r2SCAN with HSE06 band edges run on Be2TeSe (I-42d), Be vacancy (remark: further charges may be stable) finished: transition level above valence band (-1/-2) = 1.44 eV, transition level below conduction band (-1/-2) = 1.52 eV
r2SCAN meta-GGA run on Ca1 In5 Ni2 (#71) finished: interband ε2 (3 eV) = 16, interband ε2 (5 eV) = 6.4
MACE-MPA-0 (machine-learned potential) run on Ba3CaGe2O9 (P-3m1) finished: shear modulus (Hill average) = 46.35 GPa, Young's modulus (Hill average) = 119.8 GPa, elastic constant C11 = 153.8 GPa, elastic constant C12 = 63.10 GPa, elastic constant C13 = 67.91 GPa, elastic constant C33 = 158.2 GPa
r2SCAN meta-GGA run on Bi1 Pd1 (#194), (202̄1) slab (remark: perhaps lowered by a distortion) finished: surface energy = 0.69 J/m²
r2SCAN meta-GGA run on Al2 Fe1 Rh4 Sc1 (#123) finished: volume = 14.0 Å³ per atom
r2SCAN meta-GGA run on Ca3Pd7Au2 (R-3m) finished: interband ε2 (0.5 eV) = 39, interband ε2 (0.75 eV) = 32, interband ε2 (1 eV) = 42, interband ε2 (1.25 eV) = 42, interband ε2 (1.5 eV) = 32, interband ε2 (2 eV) = 19
r2SCAN meta-GGA run on Ba2Pt6ZnGe (C2/m) finished: resistivity times mean free path along worst axis = 68.3 ×10⁻¹⁶ Ω m²
CAM-B3LYP run on Bi4 Li1 O14 Ta3 (#15) finished: calculated smallest direct gap = 7.407 eV; vs experiment: band gap = 3.5 eV (UV-visible spectra)
r2SCAN meta-GGA run on Ba4 In5 La1 (#123) finished: log moment slope with log volume = 4.83, hydrostatic bulk modulus = 27.4 GPa
PBEsol+U run on Pt1 Si1 Sm1 (#109) finished: density of states within about 0.2 eV of the Fermi level = 1.212 states/eV per atom, spin polarisation near the Fermi level = 53.71 %, largest spin moment on one atom = 5.173 μB
r2SCAN+rVV10 and r2SCAN run on spinel Y₂CdS₄ (#227) finished: mean longitudinal polar phonon = 37 meV
r2SCAN meta-GGA run on In1 Ti5 (#189) finished: calculated band gap = 0.00 eV
r2SCAN+U run on Hf1 Mn1 O6 Sr2 (#12) finished: distance to the next valence band of its spin = 0.00 eV
r2SCAN with HSE06 band edges run on wurtzite-kesterite Ag₂ZnSiS₄, Sr incorporated on the Ag sublattice (Sr_{Ag}), 2a (0, 0.15, 0) (remark: further charges may be stable) finished: transition level above valence band (+1/0) = 2.91 eV, transition level below conduction band (+1/0) = 0.04 eV
GGA-PBEsol run on Hf3 O18 Si3 Y4 (#8) finished: formation energy = -3.30 eV per atom
r2SCAN meta-GGA run on Hf1 Mg3 N6 Zr2 (#12) finished: percent change of axes for 1 percent of volume (a) = 0.36, percent change of axes for 1 percent of volume (b) = 0.29, percent change of axes for 1 percent of volume (c) = 0.37
r2SCAN with HSE06 band edges run on O5 Ta2 (#8), N incorporated on the O sublattice (N_{O}), 2a site (0.32, 0, 0.16), most favorable growth conditions for the defect (remark: further charges may be stable) finished: formation energy with Fermi level at valence band top (charge +3) = -2.79 eV, formation energy with Fermi level at valence band top (charge +2) = -0.64 eV, formation energy with Fermi level at valence band top (charge +1) = 0.81 eV, formation energy with Fermi level at valence band top (charge 0) = 3.12 eV, formation energy with Fermi level at valence band top (charge -1) = 4.83 eV
r2SCAN meta-GGA run on B3 Mn2 (#63) finished: shear modulus = 161 GPa, Young's modulus = 367 GPa
r2SCAN+rVV10 run on Cl6 H2 Pu1 (#15) finished: sizes of spin moments (with spin-orbit coupling, Pu) = 3.60 μB, net spin moment (with spin-orbit coupling) = 3.86 μB per formula unit
r2SCAN meta-GGA run on Sc2TiZn3 (P4/mmm) finished: unscreened plasma energy of free electrons = 3.32 eV, lowest plasmon = 13.78 eV, sunlight absorbed by an opaque piece = 48 %, daylight through a 10 nm film = 27 %, mean interband ε2 from 800 to 2500 nm = 19
HSE06 with spin–orbit coupling run on zinc-blende CdO, conduction electrons finished: Seebeck coefficient at 900 K (doping 1e+18 per cm³) = -401 μV/K, Seebeck coefficient at 900 K (doping 1e+19 per cm³) = -219 μV/K, Seebeck coefficient at 900 K (doping 1e+20 per cm³) = -82 μV/K
r2SCAN+rVV10 run on CuAuIn2Se4 (I-42m) finished: quadrupole coupling size (In) = 22.4 MHz, highest NQR line (In) = 3.74 MHz, field gradient Vzz (Se) = -13.0 ×10²¹ V/m², field gradient's asymmetry (Se) = 0.64
r2SCAN meta-GGA run on Ga1 Si2 Ta5 (#140) finished: electrons per atom (filled shells, Ta 5d) = 4.1, band centre from the Fermi level (filled shells, Ta 5d) = -2.61 eV, electrons per atom (filled shells, Ga 4s) = 1.1, band centre from the Fermi level (filled shells, Ga 4s) = -7.58 eV, electrons per atom (filled shells, Ga 4p) = 2.5, band centre from the Fermi level (filled shells, Ga 4p) = -3.18 eV
r2SCAN meta-GGA run on Cu1 Ga1 Pd1 Rh1 (#216) finished: electrons per atom (filled shells, Ga 4s) = 1.2, band centre from the Fermi level (filled shells, Ga 4s) = -7.18 eV, electrons per atom (filled shells, Ga 4p) = 2.2, band centre from the Fermi level (filled shells, Ga 4p) = -3.98 eV
r2SCAN meta-GGA run on Ge1 O3 Zn2 (#129) finished: magnetic moment = 0.00 μB per atom
r2SCAN+rVV10 run on C17H11Cl2N3O (P-1) finished: formation energy = -0.01 eV per atom
mBEEF run on Ag1 Cd1 Rb1 Te2 (#119), in the unit cell of RbNaCdTe₂ finished: calculated smallest direct gap = 1.152 eV
r2SCAN meta-GGA run on B6 Be5 Li8 O18 (#2) finished: electrons per atom (filled shells, B 2p) = 1.1, band centre from the valence band top (filled shells, B 2p) = -4.41 eV, electrons per atom (filled shells, O 2p) = 5.1, band centre from the valence band top (filled shells, O 2p) = -2.72 eV
r2SCAN meta-GGA run on N1 Sb2 Sc2 Ti2 (#139) finished: magnetic moment = 0.00 μB per atom
r2SCAN+rVV10 run on Ca1 Cl1 I1 (#12) (remark: doubtful) finished: electron effective mass = 1.06 electron masses
r2SCAN meta-GGA run on Y3Ni2In4 (P-6) finished: field gradient Vzz (Y) = 1.84 ×10²¹ V/m², field gradient's asymmetry (Y) = 0.90
DFT-LDA run on Mg1 Pd2 Pt1 (#123), (001) plane strained biaxially by -1% finished: volume = 14.5 Å³ per atom